When antiperovskite Y3AlC (non-spin-polarized) is calculated with DFT (r2SCAN), the theoretical electronic band gap is 0.00 eV.

We ran DFT (PBEsol) on monoclinic CuScAlSe2Te2 (C2, no. 5) and found that its theoretical electronic band gap is 0.00 eV.

We ran PBEsol+U on EuFCl (P4/nmm) and found that its theoretical electronic band gap is 2.37 eV.

When tetragonal TiWCu (P4/nmm, no. 129) is calculated with AM05, the theoretical electronic band gap is 0.00 eV.

We ran HSE06+D3 on cubic krypton (Fm-3m, no. 225) and found that its theoretical electronic band gap is 8.64 eV. In the lab, Kr (solid) shows a band gap of 11.6 eV (ionization to conduction band bottom).

We ran hybrid DFT (HSE06) on triclinic SrTeSe2 (P1, no. 1) and found that its theoretical electronic band gap is 0.91 eV.

We ran DFT (r2SCAN) on TaPd5Al (P4/mmm) and found that its theoretical electronic band gap is 0.00 eV.

We ran hybrid DFT (HSE06) on rhombohedral CdHg3MgTe5 (R3m, no. 160) (under 4.5 GPa pressure) and found that its theoretical electronic band gap is 0.80 eV.

When C15 LaMg2 (Fd-3m) is calculated with DFT (r2SCAN), the theoretical electronic band gap is 0.00 eV. When it is measured, the band gap is 0 eV (C15, a metal, no gap).

When rhombohedral LuAlH6 (R-3m, no. 166) (under 6 GPa pressure) is calculated with hybrid DFT (HSE06), the theoretical electronic band gap is 3.16 eV.

We ran optB88-vdW on rhombohedral Li2CdGeBr6 (R3, no. 146) (in the unit cell of Li2CdSnBr6) and found that its theoretical electronic band gap is 2.56 eV.

We ran hybrid DFT (HSE06) on TaNbO4 (I41/a) and found that its theoretical electronic band gap is 1.33 eV.

When Mg4AgPt3Sb4 (P-43m) is calculated with LAK, the theoretical electronic band gap is 0.00 eV.

We ran hybrid DFT (HSE06) on monoclinic Fe3RuS8 (P2/m, no. 10) and found that its theoretical electronic band gap is 2.13 eV.

When cubic ZnCr2Te4 (Fd-3m, no. 227) is calculated with hybrid DFT (HSE06), the theoretical electronic band gap is 0.24 eV.

When rhombohedral Sc2CrZrS6 (R3, no. 146) is calculated with hybrid DFT (HSE06), the theoretical electronic band gap is 0.49 eV.

When Cs2HgSe2 (Pbam) is calculated with AM05, the theoretical electronic band gap is 1.94 eV. Measurements on it find an optical gap of 3.0 eV (at an unstated temperature, by diffuse reflectance, on a powder).

We ran vdW-DF3-opt2 on HfTiW (Imma) and found that its theoretical electronic band gap is 0.00 eV.

When tetragonal Cd2Sn3ZnO6 (P4mm, no. 99) is calculated with DFT (LDA), the theoretical electronic band gap is 0.83 eV.

When orthorhombic Cr2RuIr5 (Amm2, no. 38) is calculated with DFT (r2SCAN), the theoretical electronic band gap is 0.00 eV.

We ran r2SCAN+rVV10 on Y2H2IBr3 (P3m1) and found that its theoretical electronic band gap is 3.54 eV.

We ran DFT (r2SCAN) on hexagonal YRh6P4 (P-6m2, no. 187) and found that its theoretical electronic band gap is 0.00 eV.

When La3AgSnS7 (P63) is calculated with hybrid DFT (HSE06), the theoretical electronic band gap is 2.97 eV.

When tetragonal Mg2Y3Sc (P4/mmm, no. 123) is calculated with DFT (PBEsol), the theoretical electronic band gap is 0.00 eV.